Computed values

Calculations on trigonal Cu2Pt intermetallic (P-3m1, trigonal) with PET-OMat-S (machine-learned potential) yield a volume of 13.3 Å³ per atom.
With HSE06, we obtain for orthorhombic Cs2TiTeS2 (Cmcm, orthorhombic) a computed least direct gap of 1.83 eV, a computed band gap with spin-orbit coupling of 1.77 eV and a computed least direct gap with spin-orbit coupling of 1.79 eV.
With r2SCAN, we obtain for orthorhombic Rh2ZnIn2 intermetallic (Immm, orthorhombic) a mean Bader charge (Rh) of -0.78 e, a mean Bader charge (Zn) of 0.34 e and a mean Bader charge (In) of 0.61 e.
With r2SCAN, we obtain for Sc4AuAl3 (P4/mmm) a states at Fermi level with spin-orbit coupling of 0.54 per eV per atom.
With mBEEF, we obtain for LaTi2Pd2 (Fmmm) a volume of 20.5 Å³ per atom.
Calculations on Ba2MgSnS5 (Cmc21) with r2SCAN with spin–orbit coupling yield a valence spin splitting of 12 meV, a valence spin splitting coefficient α of 0.28 eV Å, a conduction spin splitting of 0.00 meV and a conduction spin splitting coefficient α of 0.08 eV Å.
Calculations on monoclinic Mg8AgZn2 intermetallic (C2/m, monoclinic) with r2SCAN yield a field gradient Vzz (Ag) of -3.03 ×10²¹ V/m², a field gradient's asymmetry (Ag) of 0.57, a field gradient Vzz (Zn) of 1.95 ×10²¹ V/m², a field gradient's asymmetry (Zn) of 0.65, a quadrupole coupling size (Zn) of 5.75 MHz and a highest NQR line (Zn) of 1.61 MHz.
Calculations on trigonal Co4Ni7Cu intermetallic (P-3m1, trigonal) with r2SCAN yield a magnetisation of 1.13 T and a spin polarisation at Fermi level of -70 %.
Calculations on NaScGe2O6 pyroxene (absolute temperature 600 K) with r2SCAN yield a lattice thermal conductivity (a) of 1.5 W/(m K), a lattice thermal conductivity (b) of 1.7 W/(m K) and a lattice thermal conductivity (c) of 2.3 W/(m K).
With HSE06 with spin–orbit coupling, we obtain for electrons in LaY2ScSe6 (R3) a Seebeck coefficient at 900 K (doping 1e+18 per cm³) of -790 μV/K, a Seebeck coefficient at 900 K (doping 1e+19 per cm³) of -592 μV/K, a Seebeck coefficient at 900 K (doping 1e+20 per cm³) of -393 μV/K and a Seebeck coefficient at 900 K (doping 1e+21 per cm³) of -198 μV/K.
Calculations on rhombohedral BaPtAuIn intermetallic (R3m, rhombohedral) with r2SCAN yield a width of hyperbolic range of 0.05 eV and a mean interband ε2 from 800 to 2500 nm of 27.
With r2SCAN, we obtain for RaSiN2 (Cmce) a bulk modulus of 95 GPa.
With optB88-vdW, we obtain for chalcopyrite AgGaSe2 (I-42d, tetragonal) a bulk modulus of 53 GPa. When it is measured, the bulk modulus is 65 GPa (chalcopyrite).
Calculations on monoclinic lanthanum europium aluminum oxide (LaEuAl3O7) (P21, monoclinic) with r2SCAN yield an electron density of states mass of 0.32 m_e, an effective density of conduction states at 300 K of 4.6e+18 per cm³, a distance to the next conduction band of its spin of 0.73 eV, a distance to the conduction bottom of the other spin of 0.15 eV, a hole density of states mass of 40 m_e and an effective density of valence states at 300 K of 6.4e+21 per cm³.
With r2SCAN+rVV10, we obtain for hexagonal cesium niobium molybdenum telluride (Cs3Nb3MoTe8) (P63/mmc, hexagonal) a shear modulus of 27 GPa and a Young's modulus of 66 GPa.
Calculations on hexagonal WNbS2Se2 (P-6m2, hexagonal) with BEEF-vdW yield a lowest optical phonon at the zone centre (negative if imaginary) of 12.13 cm⁻¹.
With r2SCAN, we obtain for monoclinic sodium neptunium vanadium nitride (Na3Np2VN6) (C2/m, monoclinic) a volume of 13.2 Å³ per atom.
Calculations on monoclinic Pb2HgO2F2 (C2/m, monoclinic) with r2SCAN yield an energy above hull of 0.0 meV/atom, a cohesive energy of 3.51 eV/atom, a density of 8.78 g/cm³ and a formation energy with spin-orbit coupling of -1.492 eV/atom.
Calculations on LiFeP2O7 (P21) (at 600 K) with r2SCAN+U yield a median free path (heat carriers) of 19 nm, a median speed (heat carriers) of 3.4 km/s and a median lifetime (heat carriers) of 4.8 ps.
With r2SCAN+rVV10, we obtain for Ba6Bi2PTe (P21/c) a net magnetic moment of 0.10 μB per atom.
Calculations on tetragonal ScZrNi4B4C2 (P4mm, tetragonal) (spin-orbit: if heavy) with anisotropic Eliashberg theory in r2SCAN yield a superconducting temperature by anisotropic Eliashberg theory in r2SCAN, with any correction for spin-orbit coupling of 8.1 K.
With WC, we obtain for trigonal magnesium cadmium sulfide (MgCd2S3) (P3m1, trigonal) (ε_biax = +3.6% in the (0001) plane, all other strains zero) a hole mass (harmonic mean over directions) of 0.457 m_e.
With r2SCAN, we obtain for monoclinic cesium lithium fluoride (Cs2LiF3) (C2/m, monoclinic) a formation energy of -2.96 eV per atom.
With r2SCAN, we obtain for orthorhombic BaZnIn4 intermetallic (Cmcm, orthorhombic) a quadrupole coupling size (Zn) of 0.546 MHz and a highest NQR line (Zn) of 0.162 MHz.
Calculations on R-3m RbNdS2(0001) on P-62m CaP(10-10) with r2SCAN+rVV10 yield a work of separation of 0.37 J/m², a shortest distance across of 3.26 Å and an interface dipole of -0.54 eV.
With rev-vdW-DF2, we obtain for BiSBr (P63mc) (on the lattice of BiSeBr) a computed smallest direct gap of 1.737 eV. In experiments on BiSBr (Pnma), the smallest direct gap is 2.25 eV (nanostructure, optical absorption).
Calculations on tetragonal Zr3FeRh2 intermetallic (P4/mmm, tetragonal) with r2SCAN yield a unscreened plasma energy of free electrons of 5.01 eV, a least unscreened plasma energy over polarisations of 4.09 eV, a lowest plasmon of 12.04 eV, a plasmonic quality −ε1/ε2 at 633 nm of 0.02, a sunlight absorbed by an opaque piece of 42 % and a daylight through a 10 nm film of 27 %.
Calculations on Y3Ru3InGa8 (Pm-3m) with r2SCAN yield a field gradient Vzz (In) of 0.00 ×10²¹ V/m², a field gradient Vzz (Ga) of 10.5 ×10²¹ V/m², a field gradient's asymmetry (Ga) of 0.00, a quadrupole coupling size (Ga) of 43.5 MHz and a highest NQR line (Ga) of 21.8 MHz.
Calculations on Ca2InGa6 (P-3m1) with r2SCAN yield a wavelength (dip in reflectance) of 460 nm and a reflectance (dip in reflectance) of 64 %.
Calculations on tetragonal silver vanadium fluoride (AgV2F11) (I4/mcm, tetragonal) with r2SCAN yield a volume of 14.0 Å³ per atom.
With optB88-vdW, we obtain for a neutral vacant vanadium site (Va_V) in tetragonal VCuZn6 intermetallic (P4/mmm, tetragonal) (supercell of 32 atoms) a density of states within about 0.4 eV of the Fermi level of 0.374 states/eV per atom, a spin polarisation near the Fermi level of 10.15 %, a net spin moment of the cell of 1.375 μB and a largest spin moment on one atom of 0.836 μB.
Calculations on NaCl-type LaBi(111) surface (terminated by a half-occupied layer of La, with Bi beneath) with r2SCAN+rVV10 yield a tensile surface stress averaged over directions of -0.3 N/m.